Calculated properties

| Crystal | Space group | Case | Theory | Remark | Result | expt. |
|---|---|---|---|---|---|---|
| ScHf₄Zr₃N₈ | R3̄m | - | r2SCAN | - | imaginary part of the interband dielectric function at 3 eV 0.67; imaginary part of the interband dielectric function at 5 eV 3.1 | - |
| PbAuO₂ | P1̄ | - | r2SCAN | - | phononic thermal conductivity κph parallel to the crystallographic a axis at 300 K from the BTE at the r2SCAN level 2.07 W m⁻¹ K⁻¹; lattice thermal conductivity along the b axis at 300 K (BTE, r2SCAN) 2.67 W m⁻¹ K⁻¹; c-axis lattice thermal conductivity at 300 K from the Boltzmann transport equation with r2SCAN 3.48 W m⁻¹ K⁻¹; mean free path above which phonons carry half of the heat at 300 K (Boltzmann transport, r²SCAN) 12.0 nm; κL (avg., isotopically pure, 300 K, r2SCAN-BTE) 2.72 W m⁻¹ K⁻¹; four-phonon scattering fraction for heat-carrying modes at 300 K from the Boltzmann transport equation with r2SCAN 11.7 % | - |
| Cr(OH)F | P2₁2₁2₁ | - | r²SCAN+U | - | E_above_hull 109 meV/atom; density ρ 3.77 g/cm³ | - |
| RhTi₃Te₆ | R3̄ | - | r2SCAN | - | imaginary part of the interband dielectric function at 3 eV 13; imaginary part of the interband dielectric function at 5 eV 7.6 | - |
| Zn₃Ga₂Al₃ | Immm | - | r2SCAN | - | Zn 3d PDOS at EF (states/eV/Zn atom) 0.013; Ga 4s PDOS at EF (states/eV/Ga atom) 0.12; Ga 4p PDOS at EF (states/eV/Ga atom) 0.25; Al 3p PDOS at EF (states/eV/Al atom) 0.25 | - |
| stannite Cu2ZnSiS4 | I-42m | +0.8% biaxial strain in the (110) plane | PBEsol | - | mean atomic volume 17.7 Å³/atom | unstrained Cu2ZnSiS4 (Pmn21): volume 18.26 Å³/atom (296 K, diffraction) |
| Imm2 Cu2GeTe3(010) on R-3m Al4C3(0001) | - | - | r²SCAN+rVV10 with HSE06 band edges | this method failed a lab check: a barrier's change between two metals on one substrate | n-type Schottky barrier 1.52 eV; p-type Schottky barrier 0.63 eV | - |
| Pt(001) on Ta2O5(100) (B-type pentoxide structure) | - | - | r²SCAN+rVV10 | this method failed a lab check: a work of adhesion's change between two substrates | work of separation (WoS) 1.18 J/m^2; work of adhesion Wad (at most 2γ_metal) 1.18 J/m^2; Young contact angle θY 122 degrees | - |
| Mg₃IrO₆ | R3̄ | - | HSE06, on the structure from r²SCAN | - | ε∞ 5.09 | - |
| bilayer with tungsten diselenide on top of W₀.₂₅Mo₀.₇₅S₂ | - | - | r²SCAN+rVV10 | - | areal binding energy 17.7 meV/Å²; vdW gap width 3.50 Å; potential step due to the interface dipole -0.0436 eV | - |
| hexagonal dipraseodymium trioxide | - | - | r2SCAN | - | elastic constant C11 224 GPa; elastic constant C12 133 GPa; elastic constant C13 90.2 GPa; elastic constant C33 147 GPa; elastic constant C44 70.3 GPa; elastic constant C14 35.7 GPa | - |
| hauerite (MnS2) | Pa-3 | - | r2SCAN | - | absolute value of the nuclear quadrupole coupling constant of sulfur 40.5 MHz; highest S NQR frequency 20.3 MHz | - |
| Ca₂Ti₂SnO₈ | C2/m | - | r2SCAN | - | b-axis hole mass mh,b 2.2 m0; hole mass mh at 23 degrees from [101] 6.5 m0; hole mass mh at 19 degrees from [101̄] 8.2 m0 | - |
| K₃P₆N₁₁ | P4₁32 | N vacancy defect, site 12d at 0.12 0.2 0.45 | HSE06 | further charges may be stable | (+1/0) charge transition level above the VBM 3.11 eV; (+1/0) charge transition level below the CBM 2.28 eV; (0/-1) charge transition level above the VBM 3.38 eV; (0/-1) charge transition level below the CBM 2.01 eV; (-1/-2) charge transition level above the VBM 4.54 eV; (-1/-2) charge transition level below the CBM 0.85 eV | - |
| PbFCl-type calcium fluoride bromide | - | - | r²SCAN+rVV10 | - | ab-plane hole mass 4.5 m0; effective mass of holes in the c direction 2.8 m0 | - |
| KHoMo₂O₈ | Pbcn | - | r2SCAN | - | energy offset between the first and second valence bands 0.00 eV | - |
| YSc2Ni | Immm | - | r2SCAN | - | mean atomic volume 22.1 Å³/atom | - |
| BaScPt₂Ga₂ | P3̄m1 | - | r2SCAN | - | R(450 nm) 46 %; R(550 nm) 49 %; R(633 nm) 62 %; R(650 nm) 61 % | - |
| 87R-carborundum | R3m | -1.5% uniaxial strain along [1-100] | PBEsol | - | mean atomic volume 10.2 Å³/atom | unstrained SiC (R3m): volume 10.35 Å³/atom (diffraction) |
| LiPbSeI | R3m | - | r²SCAN+rVV10 | - | E_above_hull 44 meV/atom; cohesive energy 3.19 eV/atom; density ρ 6.16 g/cm³; energy of formation including the spin-orbit interaction -0.917 eV/atom | - |
| Ba₃Sn₂S₇ | P2₁/c | - | r²SCAN+rVV10 | - | avg. on-site spring constant k of Ba 64 N/m; avg. on-site spring constant k of Sn 246 N/m; avg. on-site spring constant k of S 106 N/m | - |
| NaTaI6 | C2/m | +1% biaxial strain in the (010) plane | HSE06+D3 | - | first-shell Na bond distance (max.) 3.437 Å; strain perpendicular to the (010) plane -0.562 % | - |
| Co₃Ir₂ | R3̄m | - | r2SCAN | - | Drude plasma frequency 6.47 eV; root mean square (RMS) electron velocity on the Fermi surface 4.51 ×10⁵ m/s; resistivity–mean free path product (ρλ) 6.93 ×10⁻¹⁶ Ω m²; lowest free-carrier plasma energy 5.13 eV; largest principal value of ωp 7.04 eV; ρ × λ (best axis) 5.99 ×10⁻¹⁶ Ω m² | - |
| TaMnFeIr | F4̄3m | - | r2SCAN | - | colour parameter L* 80; a* value -2; CIELAB yellow-blue coordinate b* 3; C* value in CIELAB color space 3 | - |